Calculated properties

| compound | symmetry | case | functional | remark | result | lab value |
|---|---|---|---|---|---|---|
| Ba3WN4 | Pnma | - | r2SCAN with spin–orbit coupling | - | valence spin splitting 0.00 meV; valence spin splitting coefficient α 0.00 eV Å; conduction spin splitting 0.00 meV; conduction spin splitting coefficient α 0.00 eV Å | - |
| TiNi9Ge2 | Cmmm | - | r2SCAN | - | formation energy -0.31 eV/atom | - |
| CuTiO2 | Cmcm | - | r2SCAN+U | - | density 5.04 g/cm³; energy above competing phases 138 meV/atom; states at Fermi level 0.13 per eV per atom | - |
| Ba2RhTeO6 | R-3m | - | HSE06 with spin–orbit coupling | - | undoped Seebeck coefficient (900 K) 645 μV/K | - |
| TiVO4 | I41md | - | r2SCAN+U | - | formation energy -2.86 eV/atom | - |
| La3ScS6 | R-3 | - | r2SCAN+rVV10 | - | shear modulus 18.3 GPa; Young's modulus 50.0 GPa; Poisson ratio 0.37; density 3.97 g/cm³; hydrostatic bulk modulus 61.1 GPa; universal anisotropy index 1.3 | - |
| Sc2ZrCu3 | Cmmm | - | r2SCAN | - | formation energy -0.20 eV/atom | - |
| FeAlF6 | R-3 | 600 K | r2SCAN+U | - | frequency below which heat is carried in 100 nm grains (50%) 103 cm-1; frequency below which heat is carried in 100 nm grains (90%) 333 cm-1 | - |
| Mn3Ga4(10-11) surface | R-3m | 7.1 Å thick film | r2SCAN | - | density of states within about 0.2 eV of the Fermi level 0.471 states/eV per atom; spin polarisation near the Fermi level -25.56 %; largest spin moment on one atom 3.824 μB | - |
| Al35SiAs36 | P-3m1 | - | PBEsol | - | formation energy -0.25 eV/atom | - |
| Y3Pd2AgIn3 | P-62m | - | r2SCAN | - | electron phonon coupling lambda 0.38; three lowest branches share of lambda 24 %; superconducting temperature 0.14 K; superconducting temperature anisotropic 0.19 K; superconducting temperature by McMillan's formula 0.17 K; superconducting temperature by Allen and Dynes formula 0.17 K | - |
| As2O2Te | I4/mmm | - | HSE06 | - | density of states within about 0.2 eV of the Fermi level 0.101 states/eV per atom | - |
| β-Si3N4 | - | defect pair of a B atom occupying a Si lattice site and a Ge atom occupying a Si lattice site | r2SCAN | - | transition level above valence band (0/-1) 0.38 eV | - |
| Ag5Zn2F12 | C2/m | - | r2SCAN | - | elastic constant (C44) 10.4 GPa; elastic constant (C55) 11.0 GPa; elastic constant (C66) 0.8 GPa; elastic constant (C15) 3.8 GPa; elastic constant (C25) -2.8 GPa; elastic constant (C35) -0.5 GPa | - |
| Sc12Ni6Cu | Im-3 | - | r2SCAN | - | theoretical band gap 0.00 eV | - |
| CaSb2S4 | R-3m | - | rev-vdW-DF2 | - | density 4.038 g/cm³; mean distance to the nearest neighbour 2.735 Å; lattice constant a 3.950 Å; lattice constant c 37.61 Å; mean distance from the Sb site to its 6 nearest neighbours 2.812 Å | - |
| ordered Hf0.5Zr0.5O2 | Pc | defect pair of a C atom occupying an O lattice site and a La atom occupying a Zr lattice site, alloy with ordered site occupancy | HSE06 | the host may rearrange around C_O–La_Zr(+3); the host may rearrange around C_O(+4) | binding energy (positive if they attract) (C_O(+4) + La_Zr(-1) → C_O–La_Zr(+3)) 0.98 eV | - |
| Fe4Co | R-3m | - | r2SCAN | metallic, and in good metals electrons carry most of the heat | bulk over shear modulus 1.98; longitudinal sound speed 6.26 km/s; transverse sound speed 3.44 km/s; mean sound speed 3.84 km/s; Debye temperature 505 K; minimum lattice thermal conductivity 1.4 W/(m K) | - |
| Li2Ba2AgAsTe2 | P63/mmc | - | r2SCANh | - | theoretical band gap 1.45 eV | - |
| Cs2SrCd2Te4 | C2/m | - | r2SCAN+rVV10 | - | field gradient Vzz (Cs) -2.14 ×10²¹ V/m²; field gradient's asymmetry (Cs) 0.23; quadrupole coupling size (Cs) 0.178 MHz; highest NQR line (Cs) 0.038 MHz; field gradient Vzz (Sr) 5.57 ×10²¹ V/m²; field gradient's asymmetry (Sr) 0.04 | - |
| Ba2Bi2S5 | C2/m | 300 K | r2SCAN+rVV10 | - | frequency below which heat is carried in 100 nm grains (50%) 46 cm-1; frequency below which heat is carried in 100 nm grains (90%) 181 cm-1 | - |
| chalcopyrite CuBS2 | - | B-on-S antisite | HSE06 | further charges may be stable | transition level above valence band (0/-1) 0.97 eV; transition level below conduction band (0/-1) 1.79 eV; transition level above valence band (-1/-3) 2.46 eV; transition level below conduction band (-1/-3) 0.31 eV | - |
| Bi2Te2O7 | C2/m | - | BEEF-vdW | - | theoretical smallest direct gap 2.865 eV | - |
| zincblende BeTe | - | - | rev-vdW-DF2 | - | lattice constant a 5.651 Å | a = 5.626 Å (sphalerite, 298 K) |
| BaB2Se4 | Cc | Se self-interstitial | r2SCAN+rVV10 with HSE06 band edges | - | zero phonon line (electron capture at charge +2) 2.21 eV; relaxation energy (electron capture at charge +2) 0.86 eV; mean phonon energy (electron capture at charge +2) 27 meV; lower bound on the Huang Rhys factor (electron capture at charge +2) 31.5; classical barrier to nonradiative capture (electron capture at charge +2) 0.53 eV; emission peak if radiative (electron capture at charge +2) 1.35 eV | - |
| RbPrHP3O10 | P-1 | - | r2SCAN | - | elastic constant (C24) 9.7 GPa; elastic constant (C25) 5.5 GPa; elastic constant (C26) -0.3 GPa; elastic constant (C34) 12.1 GPa; elastic constant (C35) 6.0 GPa; elastic constant (C36) 4.3 GPa | - |
| Cs2CoCl4 | Pnma | - | r2SCAN+U+rVV10 | - | hole mass (along b) 8.0 m_e; hole mass (along a) 10 m_e | - |
| cubic perovskite SrTaO3 | - | biaxially strained by +4.5% in the (110) plane, cell otherwise fixed | LDA (VWN) | - | density of states within about 0.2 eV of the Fermi level 0.259 states/eV per atom | - |
| FeIr7 | Fm-3m | - | r2SCAN | - | bulk modulus 345 GPa | - |
| Gd2O2(CO3) | Pnma | - | an estimate of Ce³⁺'s light (PBEsol ΔSCF and a learned potential's force constants) | - | estimated Stokes shift of Ce³⁺ 0.21 eV; estimated width of each of Ce³⁺'s two emission bands at 300 K 199 meV | - |
| Sr4Pd3Ga | Pmm2 | - | r2SCAN | - | theoretical band gap 0.00 eV | - |
| Ta2CoIrGe2 | Pm | - | r2SCAN | - | nearest neighbours (Co–Ge) 2.43 Å; nearest neighbours (Ta–Co) 2.43 Å; nearest neighbours (Ir–Ge) 2.55 Å; nearest neighbours (Ta–Ir) 2.55 Å | - |